Task: estimate the r²SCAN result for NS [P21/c] (remark: doubtful: a label or description may not fit the structure that was computed).
Answer: computed smallest direct gap 3.215 eV

Q: What does r2SCANh give for In4GaNAs4 [I-4, tetragonal]?
A: The computed smallest direct gap is 0.512 eV.

Q: What does DD-r2SCANH give for zinc blende AlN (under +1.12% shear between [110] and [001])?
A: The computed smallest direct gap is 6.429 eV.
Experimentally, AlN (F-43m) has a smallest direct gap of 5.93 eV (film, spectroscopic ellipsometry).

Task: estimate the HSE06+D3 result for cyclohexaselenium (Se).
Answer: computed smallest direct gap 2.638 eV
In experiments on Se (P3221), the smallest direct gap is 1.95 eV (at an unstated temperature).

Task: estimate the HSE result for Ga2SSe2 (0 1 0) [Cm, monoclinic] (11.3 Å thin film).
Answer: computed smallest direct gap 2.794 eV

Q: What does BEEF-vdW give for KAuSe2 [P4/mbm, tetragonal] ((100)-plane biaxial strain: -3%)?
A: The computed smallest direct gap is 1.092 eV.

Task: estimate the HSE result for CsVN2 [Fd-3m] (-0.5% uniaxial strain along [110]).
Answer: computed smallest direct gap 1.270 eV, ΔE vs. the undeformed cell 0.210 meV/atom and uniaxial stress σ (positive in tension) -0.722 GPa

Task: estimate the HISS result for Cu3O [P-31m, trigonal] (at p = 6 GPa) (remark: doubtful).
Answer: computed smallest direct gap 1.321 eV

Task: estimate the r2SCAN+rVV10 result for TiSiO4 [P2/c, monoclinic].
Answer: computed smallest direct gap 3.087 eV

Q: What does LDA give for Be4Zn4S5Se3 [R3m, rhombohedral]?
A: The computed smallest direct gap is 1.985 eV.

Q: What does LMBJ give for InO [I4/mmm]?
A: The computed smallest direct gap is 2.000 eV.

Q: What does HSE give for RbKSb2F8 [C2, monoclinic]?
A: The computed smallest direct gap is 5.782 eV.

Task: estimate the DD-RSH-CAM result for YVO4 [I41/amd, tetragonal] ((100)-plane biaxial strain: +2%).
Answer: computed smallest direct gap 6.047 eV
Measurements on unstrained YVO4 (I41/amd) find a band gap of 3.8 eV.

Task: estimate the r²SCAN result for Ag4CuAuV2Te8 [I-4m2, tetragonal].
Answer: computed smallest direct gap 0.633 eV

Task: estimate the HSE result for CdZn2HgSeTe3 [Cm, monoclinic] ((001)-plane biaxial strain: +1%).
Answer: computed smallest direct gap 1.137 eV, ΔE vs. the undeformed cell 0.999 meV/atom and average in-plane normal stress (+ tensile, − compressive) 0.521 GPa

Q: What does HSE give for Ca2Ta2O7 [C2/m]?
A: The computed smallest direct gap is 6.455 eV.